Computed values

Compound; Symmetry; Case; Functional; Remark; Result; observed
Ge2Ta2Ti(1 0 0) surface; P4/mbm; 6.7 Å film; DFT (PBEsol); -; mean density of states in a window of roughly ±0.2 eV centred on E_F 1.104 states/eV per atom; -
rutile-type iridium oxide; -; Li_Ir, 1 in 8; BLYP; -; mean density of states in a window of roughly ±0.4 eV centred on E_F 0.485 states/eV per atom; -
Si4Ta5V; P4/m; -; r2SCAN meta-GGA; -; ΔH_f -0.58 eV per atom; -
MgS; P42/mnm; -; r²SCAN+D3(BJ); -; theoretical minimum vertical band gap 4.084 eV; -
MoO4Sn; I41md; -; mBEEF; doubtful: it includes the strain energy of another functional's geometry; ΔH_f -1.91 eV per atom; -
Ag2BaF6Ni; P21/c; -; r²SCAN+U; -; "V_zz(Ni) -2.22 ×10²¹ V/m²; (V_xx − V_yy)/V_zz at the Ni site 0.83; modulus of the nickel nuclear quadrupole coupling e²Qq/h 8.68 MHz; highest pure quadrupole resonance frequency of nickel 4.82 MHz"; -
CoGe2ScZr; C2/m; -; DFT-LDA; -; mean density of states in a window of roughly ±0.4 eV centred on E_F 0.640 states/eV per atom; -
Au7Ba2In; P-4m2; -; r2SCAN meta-GGA; -; "plasma frequency ω_p 4.16 eV; RMS Fermi velocity 6.57 ×10⁵ m/s; ρλ 19.5 ×10⁻¹⁶ Ω m²; minimum plasma frequency 3.83 eV; plasma frequency along the direction where it is highest 4.32 eV; figure of merit ρλ along the optimal transport axis 18.3 ×10⁻¹⁶ Ω m²"; -
ordered Hf0.5Zr0.25Ti0.25Se2; P3m1; -; HSE06+D3(BJ); -; theoretical band gap 0.37 eV; -
scandium trialuminide (111) (Pm-3m)/MgRh2O4 (111) (Fd-3m) junction; -; -; r²SCAN+rVV10; -; "shortest nearest-neighbor distance across the interface 1.84 Å; interface dipole potential 2.27 eV"; -
CaGa2Sr2; P4/mbm; -; r2SCAN meta-GGA; -; "V_zz(Ca) 2.10 ×10²¹ V/m²; (V_xx − V_yy)/V_zz at the Ca site 0.00; modulus of the calcium nuclear quadrupole coupling e²Qq/h 2.08 MHz; highest pure quadrupole resonance frequency of calcium 0.445 MHz; V_zz(Ga) -6.02 ×10²¹ V/m²"; -
cadmium silicon phosphide (CdSiP2); I-42d; Br_P, 1 in 16; DD-RSH-CAM; -; "theoretical largest energy gap near the Fermi level 1.119 eV; theoretical highest occupied to lowest unoccupied eigenvalue gap 0.793 eV"; undoped CdSiP2 (I-42d): band gap 2.2 eV
AgPtTi6; Pm-3; -; HSE06 hybrid DFT; doubtful: it includes the strain energy of another functional's geometry; ΔH_f -0.31 eV per atom; -
AlTa5W4(1 0 1) surface; P4/mmm; 9.6 Å film; DFT (PBEsol); -; vacuum work function 4.07 eV; -
ErKO2; R-3m; Mg_Er; HSE06 hybrid DFT; "further charges may be stable; 4f levels left out"; "E(1+/1−) - E_VBM 0.80 eV; E_CBM - E(1+/1−) 4.83 eV"; -
MnRu2V5; I4/mmm; -; r2SCAN meta-GGA; -; density of electronic states at ε_F 0.57 per eV per atom; -
Au2O4Sr3; P21/c; -; r2SCAN meta-GGA; -; net spin moment 0.00 μB per atom; -
Bi7O21TaTi4; C2; -; HSE06 hybrid DFT; -; theoretical band gap 3.88 eV; -
MgO8V3; Cm; -; r²SCAN+U; -; "E_above_hull 66 meV atom⁻¹; ρ_calc 3.69 g/cm^3"; MgO8V3 (orthorhombic): density 3.42 g/cm³ (calculated from unit cell, X-ray)
GePt5; C2/m; -; DFT (PBEsol); -; cell volume per atom 15.1 Å^3/atom; -
P21/m HfTe3(001) on F-43m SiC(100); -; -; r²SCAN+rVV10 with HSE06 band edges; this method failed a lab check: a barrier's change between two metals on one substrate; "n-type barrier height -0.14 eV; p-type barrier height 2.37 eV"; -
Sm2MgIrO6; P21/c; -; PBEsol+U; -; "electronic dielectric constant 6.97; vibrational part of the static dielectric constant 11.0; index of refraction (n) 2.64; double refraction 0.286; normal-incidence reflectance below the band gap 0.203; α_el 18.7 Å³ per formula unit"; -
H6Rb3Rh; Fm-3m; -2.4% uniaxial strain along [110]; DFT (PBEsol); -; cell volume per atom 15.8 Å^3/atom; -
Cu4Ga2LaY2; C2/m; -; r2SCAN meta-GGA; -; "width of the energy range where the principal components of Re ε differ in sign 0.00 eV; mean imaginary part of the interband dielectric function from 800 to 2500 nm 44"; -